Simulation summary

LDA predicts that the (010) surface of CrFeTe2 in Imm2 (11.4 Å film) has a calculated band gap of 0.00 eV.

r²SCAN+rVV10 predicts that MgNa2SiS4 in I-4 has a volume of 22.6 Å³/atom.

GFN1-xTB (tight binding) gives zinc-blende AlP in F-43m (+1.5% biaxial strain in the (001) plane) a volume of 21.8 Å³/atom.

r²SCAN predicts that magnesium molybdate in I41/amd has an electronic permittivity of 3.38, a lowest optical vibration of -46 cm⁻¹ and a highest vibration at Γ, with the longitudinal shift of 973 cm⁻¹.

optB88-vdW gives NbPd2 in Immm a volume of 15.9 Å³/atom.

r²SCAN gives thallium cadmium fluoride (Tl2CdF4) in C2/m a net magnetic moment of 0.00 μB/atom.

PBEsol gives K4H3F in Pm-3m a volume of 20.5 Å³/atom.

r²SCAN with the coupling to phonons predicts that SrAuAl in P213 has a Sommerfeld coefficient γ in r2SCAN of 1.85 mJ/(mol K²).

r²SCAN predicts that LiSbS2 in C2/c has an electronic permittivity by r2SCAN of 9.33.

r²SCAN gives TiW2 intermetallic in I4/mmm a bulk modulus of 222 GPa.

PBEsol predicts that Zr4Nb5Al3 intermetallic in Amm2 has a density of 6.69 g/cm³ and a states at Fermi level of 0.97 per eV per atom.

PET-OMat-S (machine-learned potential) predicts that B2 AgMg in Pm-3m has a volume of 18.5 Å³/atom. As measured, it has a volume of 17.64 Å³/atom (diffraction).

r²SCAN+rVV10 gives cesium rubidium indium chloride (Cs2RbInCl6) in P1 a net magnetic moment of 0.00 μB/atom.

PBEsol gives TaW2 intermetallic in I4/mmm (cell parameters taken from TaNi2) a lowest optical phonon at the zone centre (negative if imaginary) of 234.3 cm⁻¹.

r²SCAN gives RbPt3Hg4Bi intermetallic in P6/mmm a volume of 23.7 Å³/atom.

PBEsol+D3(BJ) gives alpha-tin ((001) biaxial strain, ε = -1%) a calculated band gap of 0.00 eV. When unstrained Sn (α, Fd-3m) is measured, the band gap is 0.0 eV (300 K).

Boltzmann equation in PET-MAD (on a structure that the potential relaxed and DFT didn't) predicts that MgP2O6 in P-31m (temperature: 300) has a free path beyond which half of the heat is carried at 300 K by the Boltzmann equation in a learned potential of 44.2 nm.

r²SCAN predicts that Mg2Pd in I4/mcm has a volume of 18.9 Å³/atom.

r²SCAN+rVV10 gives cesium silver antimonide (CsAg2Sb2) in I4/mmm a formation energy of -0.10 eV/atom.

r²SCAN gives Th3Au4 intermetallic in R-3 a formation energy of -0.72 eV/atom.

HSE06 predicts that Cd2Ba3O4Br2 in I4/mmm has a calculated least direct gap of 2.48 eV, a density of 6.01 g/cm³ and an energy above competing phases of 64 meV/atom.

optB88-vdW predicts that a sheet of antimony tribromide in C2/m (layer number N = 1) has a cleavage energy of 0.29 J/m2.

PBE+D3(BJ) gives a sheet of 1T-TiTe2 in P-3m1 (2 layers) a cleavage energy of 0.67 J/m2.

r²SCAN gives NbP3O10 in P-1 a formation energy of -2.38 eV/atom.

PBE predicts that rocksalt hafnium carbide in Fm-3m has a density of states within about 0.2 eV of the Fermi level of 0.141 states/eV per atom, a Drude plasma energy (mean over directions) of 3.533 eV and a resistivity times mean free path, ρλ (mean over directions) of 27.48 10⁻¹⁶ Ω m².

r²SCAN gives Fe2CoGa in F-43m a formation energy of -0.12 eV/atom.

r²SCAN+rVV10 predicts that Cu2Ni6O9H2 in C2/m has a calculated band gap of 1.08 eV.

PBEsol gives K4Li3Be3BF16 in P-43n a net magnetic moment of 0.00 μB/atom.

r²SCAN predicts that vanadium technetium boride (V3Tc4B3) in P63mc has a density of 8.51 g/cm³, an energy above competing phases of 105 meV/atom, a cohesive energy of 6.23 eV/atom and a states at Fermi level of 0.81 per eV per atom.

SCAN predicts that sphalerite-type cadmium telluride has a mean electron effective mass of 0.08 m_e. In experiments on CdTe (F-43m), the electron mass is 0.1 m_e (zincblende).

r²SCAN+U gives lithium titanium oxide (Li5Ti3O8) in P2/m a formation energy of -2.87 eV/atom.

r²SCAN predicts that sodium hafnium molybdenum oxide (Na4HfMo4O16) in I41/a (remark: without LO-TO splitting) has a highest zone-center phonon frequency of 959 cm-1.